[r2SCAN+rVV10] orthorhombic RbBi2BrF6 (space group Cmmm, #65): ΔH_f = -2.54 eV atom⁻¹
[GGA-PBE] LaFeSb2 (space group P4/nmm): ΔH_f = -0.58 eV atom⁻¹
[r²SCAN] orthorhombic RbTlF2 (space group Pmmn, #59): ΔH_f = -2.34 eV atom⁻¹
[r²SCAN] cubic Li4TiO4 (space group P-43m, #215): ΔH_f = -2.50 eV atom⁻¹
[r2SCAN+rVV10] rhombohedral Be3N2 (space group R3m, #160): ΔH_f = -1.21 eV atom⁻¹; vs measured: Be3N2 (Ia-3): formation enthalpy = -134.7 kcal/mol (298 K)
[r²SCAN] tetragonal SrPd2O4 (space group I4_1/a, #88): ΔH_f = -1.31 eV atom⁻¹
[r2SCAN+rVV10] hexagonal SbPoCl (space group P6_3mc, #186): ΔH_f = -0.52 eV atom⁻¹
[r²SCAN] hexagonal BaFe3Ge5 (space group P6/mmm, #191): ΔH_f = -0.19 eV atom⁻¹
[MS2] K2NiF4-type Cs2AgF4 (space group I4/mmm, #139) (remark: doubtful: it includes the strain energy of another functional's geometry): ΔH_f = -2.08 eV atom⁻¹
[r²SCAN] rhombohedral Rb2Na2ZnP2 (space group R-3m, #166): ΔH_f = -0.46 eV atom⁻¹
[r²SCAN] Lu6MnTl2 (space group P-62m): ΔH_f = -0.23 eV atom⁻¹
[DFT-LDA] B2 ScIr: ΔH_f = -1.03 eV atom⁻¹; vs measured: formation enthalpy = -180 kJ/mol (by direct synthesis calorimetry)
[r²SCAN] orthorhombic Zn(SeCN)2 (space group P2_12_12_1, #19): ΔH_f = 0.13 eV atom⁻¹
[r²SCAN] Na2Ba2Ir2O9 (space group C2/c): ΔH_f = -1.72 eV atom⁻¹
[DFT-LDA] trigonal HfSiC2 (space group P3m1, #156): ΔH_f = -0.04 eV atom⁻¹
[r²SCAN] tetragonal ScAu2 (space group I4/mmm, #139) (remark: doubtful: it includes the strain energy of another functional's geometry): ΔH_f = -0.88 eV atom⁻¹; vs measured: formation enthalpy = -250.2 kJ/mol (high-temperature direct synthesis calorimetry)
[r2SCAN+rVV10] rhombohedral InSeBr (space group R3m, #160): ΔH_f = -0.83 eV atom⁻¹
[r²SCAN] rhombohedral TlRhO3 (space group R3c, #161): ΔH_f = -0.83 eV atom⁻¹
[HSE] rhombohedral SrMgGe2O6 (space group R3, #146): ΔH_f = -2.16 eV atom⁻¹
[GGA-PBE] cubic Co3Zn (space group Pm-3m, #221): ΔH_f = 0.08 eV atom⁻¹
[r2SCAN+rVV10] galena (PbS) (space group Fm-3m): ΔH_f = -0.67 eV atom⁻¹; vs measured: formation enthalpy = -24 kcal/mol (galena, 298 K)
[r²SCAN] hexagonal Hf2InN (space group P6_3/mmc, #194): ΔH_f = -1.14 eV atom⁻¹
[GGA-PBEsol] tetragonal Hf2Pd (space group I4/mmm, #139): ΔH_f = -0.52 eV atom⁻¹
[r2SCAN+rVV10] tetragonal CsK2AuO (space group I4/mcm, #140): ΔH_f = -0.79 eV atom⁻¹
[vdW-DF3-opt2] hexagonal Tl3NbMo2S6 (space group P-62m, #189): ΔH_f = -0.83 eV atom⁻¹
[r2SCAN+rVV10] tetragonal Cs2PtI4Cl2 (space group I4/mmm, #139): ΔH_f = -1.15 eV atom⁻¹
[DFT-LDA] M'-YTaO4 (space group P2/c, #13): ΔH_f = -3.66 eV atom⁻¹; vs measured: formation enthalpy = -2067 kJ/mol, or -3.571 eV/atom (M' monoclinic, powder, 298 K, oxide melt solution calorimetry with literature oxide enthalpies)
[PBEsol+SOC] GaBPSb (space group P3m1) (remark: doubtful: it includes the strain energy of another functional's geometry): ΔH_f = -0.01 eV atom⁻¹
[r²SCAN] hexagonal BaIr3As2 (space group P6/mmm, #191): ΔH_f = -0.40 eV atom⁻¹
[r²SCAN] TiAl3-type Pd3Tl: ΔH_f = -0.24 eV atom⁻¹
[r2SCAN+D4] tetragonal ThPt2 (space group I4/mmm, #139): ΔH_f = -1.31 eV atom⁻¹
[r²SCAN] MgV2O5 (space group Cmcm): ΔH_f = -2.73 eV atom⁻¹